r²SCAN run on Sr-Au-Zn compound Sr₂Au₆Zn₃ [R-3c, no. 167] finished: average volume per atom = 20.5 Å^3/atom
r²SCAN run on Rh-Pt-Au compound RhPt₂Au [R-3m, no. 166] finished: average volume per atom = 15.6 Å^3/atom
PBE+D3 run on barium indium oxide BaIn₂O₄ [P2₁/c, no. 14] finished: average volume per atom = 15.0 Å^3/atom [expt.: volume = 14.68 Å³/atom (diffraction)]
r2SCAN+rVV10 run on C₁₂H₁₃NO₃S [P2₁, no. 4] finished: average volume per atom = 9.8 Å^3/atom